DFT results

DFT (LDA) run on anti-CdI2-type ditantalum carbide (remark: without LO-TO splitting) finished: ω_max(Γ) = 677 1/cm
DFT-r2SCAN run on RbGaSe2O8 (No. 150) (remark: without LO-TO splitting) finished: ω_max(Γ) = 976 1/cm
RPBE run on δ-SnAu (remark: without LO-TO splitting) finished: ω_max(Γ) = 149 1/cm
DFT-PBEsol run on strontium molybdenum selenide SrMoSe4 (No. 88) (remark: without LO-TO splitting) finished: ω_max(Γ) = 349 1/cm
DFT (LDA) run on titanium vanadium boride TiVB2 (No. 123) (remark: without LO-TO splitting) finished: ω_max(Γ) = 705 1/cm
DFT-PBEsol run on L12 SnPt3 (No. 221) (remark: without LO-TO splitting) finished: ω_max(Γ) = 176 1/cm
DFT-PBEsol run on L12 Ir3Zr (No. 221) (remark: without LO-TO splitting) finished: ω_max(Γ) = 212 1/cm
revPBE run on Pt2Si (diplatinum silicide) (No. 139), (001) biaxial strain, ε = +1.5% (remark: without LO-TO splitting) finished: ω_max(Γ) = 304 1/cm
DFT-PBEsol run on caesium silver bismuth chloride double perovskite (remark: without LO-TO splitting) finished: ω_max(Γ) = 274 1/cm [measured: highest zone-centre phonon = 280 cm⁻¹ (single crystal, Raman spectroscopy at 532 nm)]
PET-OMAD-S (machine-learned potential) run on ZnO (zinc monoxide) (No. 216) (remark: without LO-TO splitting) finished: ω_max(Γ) = 380 1/cm [measured: ZnO (P63mc): highest zone-centre phonon = 551.7 cm⁻¹ (single crystal, 10 K, inelastic neutron scattering)]
DFT-r2SCAN run on zinc indium gallium selenide ZnInGaSe4 (No. 82) (remark: without LO-TO splitting) finished: ω_max(Γ) = 258 1/cm
DFT-PBEsol run on KYO2 (R-3m) (remark: without LO-TO splitting) finished: ω_max(Γ) = 470 1/cm
DFT-PBEsol run on cubic trilithium antimonide, (001) biaxial strain, ε = +0.8% (remark: without LO-TO splitting) finished: ω_max(Γ) = 340 1/cm
DFT-r2SCAN run on Nb2CsO5F (No. 9) (remark: without LO-TO splitting) finished: ω_max(Γ) = 914 1/cm
DFT-r2SCAN run on Nb3CN2 (No. 139) (remark: without LO-TO splitting) finished: ω_max(Γ) = 660 1/cm
PET-OMat-S (machine-learned potential) run on γ-titanium monoaluminide, 6 GPa (remark: without LO-TO splitting) finished: ω_max(Γ) = 328 1/cm